Task: estimate the r2SCAN+rVV10 result for YLaTeS in #160.
Answer: states at the Fermi level 0.14 per eV per atom

Q: What does r2SCAN give for PbRhCe in #189?
A: The field gradient Vzz (Pb) is -13.4 ×10²¹ V/m² and the field gradient's asymmetry (Pb) is 0.83.

Task: estimate the r2SCAN with HSE06 band edges result for Co substituting for Al in Al₂C₃N₆ in #167.
Answer: transition level above valence band (+1/0) 0.70 eV, transition level below conduction band (+1/0) 3.47 eV, transition level above valence band (0/-1) 2.21 eV and transition level below conduction band (0/-1) 1.96 eV

Task: estimate the r2SCAN result for Cs₂PbSe₂O₆ in #166.
Answer: energy above hull 0.0 meV/atom, cohesive energy 3.77 eV/atom, density 5.32 g/cm³ and formation energy with spin-orbit coupling -1.351 eV/atom

Task: estimate the r2SCAN+rVV10 result for Cd₂HgMgSe₄ in #121.
Answer: mean electron mass 0.12 electron masses

Q: What does LDA give for Co5Al4Si in P4/mmm (remark: doubtful: it includes the strain energy of another functional's geometry)?
A: The energy of formation is -0.6 eV per atom.

Task: estimate the r2SCAN result for Fe₅Sc₂C₄ in #69.
Answer: volume 10 Å³ per atom

Task: estimate the PBEsol result for Zn₂SiO₄ (zinc silicate) in #164.
Answer: bulk modulus 138 GPa

Task: estimate the r2SCAN with HSE06 band edges result for S substituting for O in δ-tungsten trioxide (site 2i at 0.22 0.03 1.01) (remark: further charges may be stable).
Answer: transition level above valence band (+2/0) 2.33 eV and transition level below conduction band (+2/0) 0.64 eV

Q: What does r2SCAN give for Nb2RhIrGe2 in Pm?
A: The electrons per atom (filled shells, Ge 4s) is 1.4, the band centre from the valence band top (filled shells, Ge 4s) is -8.82 eV, the electrons per atom (filled shells, Ge 4p) is 3.0 and the band centre from the valence band top (filled shells, Ge 4p) is -2.92 eV.

Task: estimate the r2SCAN result for WNb5 in Cmmm.
Answer: lowest optical phonon at the zone centre (negative if imaginary) 140.3 cm⁻¹

Task: estimate the PBEsol result for MgHgBeS3 in Imm2 (-4.5% biaxial strain in the (001) plane).
Answer: lowest optical phonon at the zone centre (negative if imaginary) 24.27 cm⁻¹

Q: What does HSE06 give for the (001) surface of Sr₃BaS₄ in #123 (terminated by BaS over SrS, from the bulk band edges)?
A: The surface ionization energy is 4.5 eV.

Q: What does r2SCAN give for PbLi₂GeS₃Se in #8 (+2% biaxial strain in the (010) plane, other dimensions held)?
A: The mean electronic relative permittivity is 6.605 and the long-wavelength refractive index (mean over directions) is 2.570.

Task: estimate the r2SCAN result for ZnCaTeO₅ in #15.
Answer: energy above hull 22 meV/atom, cohesive energy 4.40 eV/atom, density 5.02 g/cm³ and formation energy with spin-orbit coupling -1.888 eV/atom

Q: What does r2SCAN give for the (101) surface of MoGaZn₂N₄ in #31 (remark: may be polar)?
A: The surface energy is 1.0 J/m².

Task: estimate the r2SCAN+D3(BJ) result for As₂S₃ (arsenic trisulfide) in #62.
Answer: volume 22 Å³ per atom
In experiments on As2S3 (P21/c), the volume is 23.14 Å³/atom (diffraction).

Task: estimate the r2SCAN result for ZnAu2O4 in I41/amd (at 600 K).
Answer: cubic forces at classical thermal displacements percent of harmonic 22, four phonon percent of heat carrying phonons scattering 21 and tunnelling percent of conductivity 12

Task: estimate the r2SCAN result for Au₂Ru₂Ce₃Si₄ in #71.
Answer: field gradient Vzz (Ru) 8.05 ×10²¹ V/m², field gradient's asymmetry (Ru) 0.09, quadrupole coupling size (Ru) 89.6 MHz and highest NQR line (Ru) 26.8 MHz

Q: What does rVV10 give for In substituting for Ir in Al₃Co₂Ir in #123 (1 in 4) (remark: doubtful)?
A: The net spin moment of the cell is 3.404 μB.

Q: What does r2SCAN give for In₂S₃ (indium sulfide) in #70?
A: The energy above hull is 34 meV/atom, the cohesive energy is 3.47 eV/atom and the density is 4.69 g/cm³.
Experiment gives In2S3 (I41/amd) a cohesive energy of 3.45 eV per atom (heats of formation) and a density of 4.63 g/cm³.

Task: estimate the r2SCAN result for Co₂FeSc₃ in #123.
Answer: Curie Weiss temperature 1060 K

Task: estimate the r2SCAN+U result for VGaF₆ in #148.
Answer: rms displacement along one axis at 0 K (Ga) 0.037 Å, rms displacement along one axis at 0 K (V) 0.038 Å and rms displacement along one axis at 0 K (F) 0.061 Å

Q: What does r2SCAN give for Zn₃Sc₂Y in #123?
A: The shear modulus is 45.1 GPa, the Young's modulus is 113 GPa, the Poisson ratio is 0.25, the density is 5.24 g/cm³, the hydrostatic bulk modulus is 76.2 GPa and the universal anisotropy index is 1.0.